[PBEsol+DMFT] NiSn [Cmcm]: electronic heat capacity coefficient = 2.650 mJ/(mol K²)
[PBEsol+DMFT] Ti2TaZn [P4/mmm, tetragonal]: electronic heat capacity coefficient = 15.096 mJ/(mol K²)
[PBEsol+DMFT] Zr4RuRh [P4/mmm, tetragonal]: electronic heat capacity coefficient = 13.080 mJ/(mol K²)
[PBEsol+DMFT] HfTiVTe6 [P3m1, trigonal]: electronic heat capacity coefficient = 26.829 mJ/(mol K²)
[PBEsol+DMFT] MoWPt4 [C2/m]: electronic heat capacity coefficient = 9.186 mJ/(mol K²)
[PBEsol+DMFT] Ti2ZnSn [I4/mmm, tetragonal]: electronic heat capacity coefficient = 10.600 mJ/(mol K²)
[PBEsol+DMFT] Nb2C [P-3m1, trigonal]: electronic heat capacity coefficient = 2.919 mJ/(mol K²); vs observed: NbC0.5 (alloy, orthorhombic): Sommerfeld coefficient = 0.839 mJ/(mol K²)
[PBEsol+DMFT] Ti3VS3Se5 [P3m1, trigonal], +1.5% uniaxial strain parallel to [1-100]: electronic heat capacity coefficient = 17.40 mJ/(mol K²)
[PBEsol+DMFT] Ag3RuF7 [Cm, monoclinic]: electronic heat capacity coefficient = 47.30 mJ/(mol K²)
[PBEsol+DMFT] CoMo3 [Immm, orthorhombic]: electronic heat capacity coefficient = 24.564 mJ/(mol K²)
[PBEsol+DMFT] PdPtNi2 [P4/mmm, tetragonal], keeping the FePtNi2 lattice: electronic heat capacity coefficient = 31.008 mJ/(mol K²)
[PBEsol+DMFT] Ti3NbRu3Co [Amm2, orthorhombic]: electronic heat capacity coefficient = 24.864 mJ/(mol K²)
[PBEsol+DMFT] Ni3S [C2/m]: electronic heat capacity coefficient = 15.176 mJ/(mol K²)
[PBEsol+DMFT] WMo2 [P4/nmm]: electronic heat capacity coefficient = 4.254 mJ/(mol K²)
[PBEsol+DMFT] (001)-oriented HfCoSi surface [Pnma, orthorhombic], 3.5 Å thin film: electronic heat capacity coefficient = 6.858 mJ/(mol K²)
[PBEsol+DMFT] CaNiO2 [P4/mmm, tetragonal], P = 12 GPa: electronic heat capacity coefficient = 30.956 mJ/(mol K²)
[PBEsol+DMFT] (110)-oriented Co2ZnAl3 surface [P4/mmm, tetragonal], 4.0 Å thin film: electronic heat capacity coefficient = 22.860 mJ/(mol K²)
[PBEsol+DMFT] YPd2ZnGa2 [P-3m1, trigonal]: electronic heat capacity coefficient = 5.652 mJ/(mol K²)
[PBEsol+DMFT] Mo2Al [P-3m1]: electronic heat capacity coefficient = 3.984 mJ/(mol K²)
[PBEsol+DMFT] NiAg2CuO4 [P2/m]: electronic heat capacity coefficient = 15.696 mJ/(mol K²)
[PBEsol+DMFT] MoRu2, thin (0001)-oriented layer, ~13 Å thick, outermost Ru replaced by Ni: electronic heat capacity coefficient = 7.422 mJ/(mol K²)
[PBEsol+DMFT] CoSn-type NiIn: electronic heat capacity coefficient = 2.852 mJ/(mol K²)
[PBEsol+DMFT] Hf3PdO [Cmcm, orthorhombic]: electronic heat capacity coefficient = 6.730 mJ/(mol K²)
[PBEsol+DMFT] Ni3In [P6_3/mmc, hexagonal], P = 8 GPa: electronic heat capacity coefficient = 25.244 mJ/(mol K²); vs observed: Ni3In (P63/mmc): Sommerfeld coefficient = 51.6 mJ/(mol K²) (with the phonons' share taken from Ni₃Sn, at a low temperature, from the heat capacity, on a sintered polycrystal)